Computed values

[r²SCAN] beta-strontium aluminate (SrAl2O4) (space group No. 173): vibrational entropy (50 K) = 11.2 J/(mol K), vibrational entropy (100 K) = 35.7 J/(mol K), vibrational entropy (200 K) = 85.4 J/(mol K), vibrational entropy (298 K) = 128.8 J/(mol K), vibrational entropy (600 K) = 227.5 J/(mol K), vibrational entropy (1000 K) = 310.1 J/(mol K) [measured: SrAl2O4 (P21): standard entropy = 108.8 J/(mol K) (298 K)]
[r²SCAN] kesterite-type copper zinc germanium selenide (Cu2ZnGeSe4): vibrational entropy (50 K) = 39.2 J/(mol K), vibrational entropy (100 K) = 108.8 J/(mol K), vibrational entropy (200 K) = 219.2 J/(mol K), vibrational entropy (298 K) = 292.8 J/(mol K), vibrational entropy (600 K) = 428.8 J/(mol K), vibrational entropy (1000 K) = 529.6 J/(mol K)
[r²SCAN] lithium hexafluorotitanate (Li2TiF6) (space group No. 136): vibrational entropy (50 K) = 9.0 J/(mol K), vibrational entropy (100 K) = 42.3 J/(mol K), vibrational entropy (200 K) = 121.5 J/(mol K), vibrational entropy (298 K) = 188.1 J/(mol K), vibrational entropy (600 K) = 327.6 J/(mol K), vibrational entropy (1000 K) = 437.4 J/(mol K)
[r²SCAN] Si4Ti5 (space group No. 92): vibrational entropy (50 K) = 5.4 J/(mol K), vibrational entropy (100 K) = 35.1 J/(mol K), vibrational entropy (200 K) = 118.8 J/(mol K), vibrational entropy (298 K) = 189.9 J/(mol K), vibrational entropy (600 K) = 333.0 J/(mol K), vibrational entropy (1000 K) = 444.6 J/(mol K)
[r²SCAN] Ca3Ga5 (space group No. 63): vibrational entropy (50 K) = 26.4 J/(mol K), vibrational entropy (100 K) = 97.6 J/(mol K), vibrational entropy (200 K) = 210.4 J/(mol K), vibrational entropy (298 K) = 285.6 J/(mol K), vibrational entropy (600 K) = 421.6 J/(mol K), vibrational entropy (1000 K) = 522.4 J/(mol K)
[r²SCAN] Gd3WO6(BO3) (space group P63): vibrational entropy (50 K) = 22 J/(mol K), vibrational entropy (100 K) = 77 J/(mol K), vibrational entropy (200 K) = 188 J/(mol K), vibrational entropy (298 K) = 279 J/(mol K), vibrational entropy (600 K) = 480 J/(mol K), vibrational entropy (1000 K) = 647 J/(mol K)
[r2SCAN+rVV10] CsGa3S5 (space group No. 14): vibrational entropy (50 K) = 43.2 J/(mol K), vibrational entropy (100 K) = 108.9 J/(mol K), vibrational entropy (200 K) = 215.1 J/(mol K), vibrational entropy (298 K) = 291.6 J/(mol K), vibrational entropy (600 K) = 440.1 J/(mol K), vibrational entropy (1000 K) = 552.6 J/(mol K)
[r²SCAN] AsF6In (space group No. 148): vibrational entropy (50 K) = 56.8 J/(mol K), vibrational entropy (100 K) = 108.8 J/(mol K), vibrational entropy (200 K) = 184.8 J/(mol K), vibrational entropy (298 K) = 244.0 J/(mol K), vibrational entropy (600 K) = 366.4 J/(mol K), vibrational entropy (1000 K) = 464.8 J/(mol K)
[r²SCAN] Mg2SiO4 (space group P-3m1): vibrational entropy (50 K) = 2.1 J/(mol K), vibrational entropy (100 K) = 13.3 J/(mol K), vibrational entropy (200 K) = 53.2 J/(mol K), vibrational entropy (298 K) = 93.1 J/(mol K), vibrational entropy (600 K) = 189.7 J/(mol K), vibrational entropy (1000 K) = 272.3 J/(mol K) [measured: Mg2SiO4 (forsterite, Pnma): standard entropy = 95.2 J/(mol K) (298 K, calorimetry)]
[r²SCAN] AuMg2Sr (space group No. 63): vibrational entropy (50 K) = 24.4 J/(mol K), vibrational entropy (100 K) = 63.6 J/(mol K), vibrational entropy (200 K) = 121.2 J/(mol K), vibrational entropy (298 K) = 158.4 J/(mol K), vibrational entropy (600 K) = 226.4 J/(mol K), vibrational entropy (1000 K) = 277.2 J/(mol K)
[r²SCAN] MgOSc3 (space group No. 221): vibrational entropy (50 K) = 4.5 J/(mol K), vibrational entropy (100 K) = 27.0 J/(mol K), vibrational entropy (200 K) = 80.5 J/(mol K), vibrational entropy (298 K) = 122.5 J/(mol K), vibrational entropy (600 K) = 204.0 J/(mol K), vibrational entropy (1000 K) = 266.5 J/(mol K)
[r²SCAN] AgBa3BiO6 (space group No. 167): vibrational entropy (50 K) = 47 J/(mol K), vibrational entropy (100 K) = 124 J/(mol K), vibrational entropy (200 K) = 251 J/(mol K), vibrational entropy (298 K) = 342 J/(mol K), vibrational entropy (600 K) = 520 J/(mol K), vibrational entropy (1000 K) = 658 J/(mol K)
[r²SCAN] bismuth scandate (BiScO3) (space group No. 148): vibrational entropy (50 K) = 12.5 J/(mol K), vibrational entropy (100 K) = 34.5 J/(mol K), vibrational entropy (200 K) = 81.0 J/(mol K), vibrational entropy (298 K) = 119.0 J/(mol K), vibrational entropy (600 K) = 198.0 J/(mol K), vibrational entropy (1000 K) = 259.5 J/(mol K)
[r2SCAN+rVV10] Br5CsHg2 (space group No. 11): vibrational entropy (50 K) = 128.8 J/(mol K), vibrational entropy (100 K) = 236.8 J/(mol K), vibrational entropy (200 K) = 363.2 J/(mol K), vibrational entropy (298 K) = 440.8 J/(mol K), vibrational entropy (600 K) = 579.2 J/(mol K), vibrational entropy (1000 K) = 680.8 J/(mol K)
[r²SCAN] silver zinc tin sulfide (Ag2ZnSnS4) (space group No. 82): vibrational entropy (50 K) = 55.2 J/(mol K), vibrational entropy (100 K) = 120.8 J/(mol K), vibrational entropy (200 K) = 222.4 J/(mol K), vibrational entropy (298 K) = 292.8 J/(mol K), vibrational entropy (600 K) = 426.4 J/(mol K), vibrational entropy (1000 K) = 527.2 J/(mol K)
[r²SCAN] niobium (Nb): vibrational entropy (50 K) = 4.1 J/(mol K), vibrational entropy (100 K) = 13.2 J/(mol K), vibrational entropy (200 K) = 27.5 J/(mol K), vibrational entropy (298 K) = 36.9 J/(mol K), vibrational entropy (600 K) = 53.9 J/(mol K), vibrational entropy (1000 K) = 66.6 J/(mol K) [measured: standard entropy = 36.4 J/(mol K) (298.15 K, evaluated compilation)]
[r2SCAN+U] CrMoO6Sr2 (space group No. 12): vibrational entropy (50 K) = 13 J/(mol K), vibrational entropy (100 K) = 53 J/(mol K), vibrational entropy (200 K) = 140 J/(mol K), vibrational entropy (298 K) = 212 J/(mol K), vibrational entropy (600 K) = 364 J/(mol K), vibrational entropy (1000 K) = 486 J/(mol K)
[r2SCAN+rVV10] NiPtS4 (space group No. 10): vibrational entropy (50 K) = 10.8 J/(mol K), vibrational entropy (100 K) = 36.0 J/(mol K), vibrational entropy (200 K) = 95.4 J/(mol K), vibrational entropy (298 K) = 144.0 J/(mol K), vibrational entropy (600 K) = 241.2 J/(mol K), vibrational entropy (1000 K) = 316.2 J/(mol K)
[r²SCAN] Sn5Y2 (space group No. 59): vibrational entropy (50 K) = 44.8 J/(mol K), vibrational entropy (100 K) = 124.6 J/(mol K), vibrational entropy (200 K) = 231.7 J/(mol K), vibrational entropy (298 K) = 298.9 J/(mol K), vibrational entropy (600 K) = 419.3 J/(mol K), vibrational entropy (1000 K) = 508.2 J/(mol K)
[r²SCAN] AlCTi2 (space group No. 166): vibrational entropy (50 K) = 2.0 J/(mol K), vibrational entropy (100 K) = 14.0 J/(mol K), vibrational entropy (200 K) = 46.0 J/(mol K), vibrational entropy (298 K) = 74.4 J/(mol K), vibrational entropy (600 K) = 134.8 J/(mol K), vibrational entropy (1000 K) = 183.6 J/(mol K)
[r²SCAN] CaMgGe2O6 (space group C2/c): vibrational entropy (50 K) = 9 J/(mol K), vibrational entropy (100 K) = 39 J/(mol K), vibrational entropy (200 K) = 113 J/(mol K), vibrational entropy (298 K) = 178 J/(mol K), vibrational entropy (600 K) = 324 J/(mol K), vibrational entropy (1000 K) = 444 J/(mol K)
[r2SCAN+rVV10] CuC10N3H9Cl2 (space group No. 5): vibrational entropy (50 K) = 40 J/(mol K), vibrational entropy (100 K) = 100 J/(mol K), vibrational entropy (200 K) = 205 J/(mol K), vibrational entropy (298 K) = 292 J/(mol K), vibrational entropy (600 K) = 520 J/(mol K), vibrational entropy (1000 K) = 750 J/(mol K)
[r²SCAN] O3SY3 (space group No. 148): vibrational entropy (50 K) = 7.7 J/(mol K), vibrational entropy (100 K) = 35.7 J/(mol K), vibrational entropy (200 K) = 100.8 J/(mol K), vibrational entropy (298 K) = 154.7 J/(mol K), vibrational entropy (600 K) = 265.3 J/(mol K), vibrational entropy (1000 K) = 352.1 J/(mol K)
[r2SCAN+U+rVV10] saltonseaite (Cl6K3MnNa) (space group No. 167): vibrational entropy (50 K) = 48 J/(mol K), vibrational entropy (100 K) = 153 J/(mol K), vibrational entropy (200 K) = 310 J/(mol K), vibrational entropy (298 K) = 414 J/(mol K), vibrational entropy (600 K) = 601 J/(mol K), vibrational entropy (1000 K) = 740 J/(mol K)
[r²SCAN] Ag3Bi3S8Sn (space group No. 166): vibrational entropy (50 K) = 108 J/(mol K), vibrational entropy (100 K) = 253 J/(mol K), vibrational entropy (200 K) = 465 J/(mol K), vibrational entropy (298 K) = 604 J/(mol K), vibrational entropy (600 K) = 858 J/(mol K), vibrational entropy (1000 K) = 1048 J/(mol K)
[r2SCAN+U] F4NaTi (space group No. 60): vibrational entropy (50 K) = 10.8 J/(mol K), vibrational entropy (100 K) = 40.2 J/(mol K), vibrational entropy (200 K) = 100.2 J/(mol K), vibrational entropy (298 K) = 147.6 J/(mol K), vibrational entropy (600 K) = 242.4 J/(mol K), vibrational entropy (1000 K) = 316.8 J/(mol K)
[r2SCAN+rVV10] BeCs2Se2 (space group No. 65): vibrational entropy (50 K) = 65.0 J/(mol K), vibrational entropy (100 K) = 123.5 J/(mol K), vibrational entropy (200 K) = 194.5 J/(mol K), vibrational entropy (298 K) = 239.0 J/(mol K), vibrational entropy (600 K) = 321.5 J/(mol K), vibrational entropy (1000 K) = 384.0 J/(mol K)
[r2SCAN+rVV10] antifluorite rubidium sulfide (Rb2S) (space group No. 225): vibrational entropy (50 K) = 27.6 J/(mol K), vibrational entropy (100 K) = 64.2 J/(mol K), vibrational entropy (200 K) = 110.7 J/(mol K), vibrational entropy (298 K) = 139.5 J/(mol K), vibrational entropy (600 K) = 191.4 J/(mol K), vibrational entropy (1000 K) = 229.2 J/(mol K) [measured: standard entropy = 134 J/(mol K) (cubic, 298 K)]
[r²SCAN] SrCaAl4O8 (space group Imm2): vibrational entropy (50 K) = 15 J/(mol K), vibrational entropy (100 K) = 60 J/(mol K), vibrational entropy (200 K) = 155 J/(mol K), vibrational entropy (298 K) = 241 J/(mol K), vibrational entropy (600 K) = 437 J/(mol K), vibrational entropy (1000 K) = 602 J/(mol K)
[r2SCAN+U+rVV10] C4H6CoO6 (space group P21/c): vibrational entropy (50 K) = 15 J/(mol K), vibrational entropy (100 K) = 56 J/(mol K), vibrational entropy (200 K) = 134 J/(mol K), vibrational entropy (298 K) = 199 J/(mol K), vibrational entropy (600 K) = 362 J/(mol K), vibrational entropy (1000 K) = 524 J/(mol K)
[r²SCAN] double perovskite strontium magnesium molybdate (Sr2MgMoO6) (space group No. 14): vibrational entropy (50 K) = 16 J/(mol K), vibrational entropy (100 K) = 58 J/(mol K), vibrational entropy (200 K) = 144 J/(mol K), vibrational entropy (298 K) = 215 J/(mol K), vibrational entropy (600 K) = 367 J/(mol K), vibrational entropy (1000 K) = 489 J/(mol K)
[r2SCAN+rVV10] As3Ga2In (space group No. 9): vibrational entropy (50 K) = 25.8 J/(mol K), vibrational entropy (100 K) = 73.2 J/(mol K), vibrational entropy (200 K) = 151.2 J/(mol K), vibrational entropy (298 K) = 205.8 J/(mol K), vibrational entropy (600 K) = 306.6 J/(mol K), vibrational entropy (1000 K) = 382.2 J/(mol K)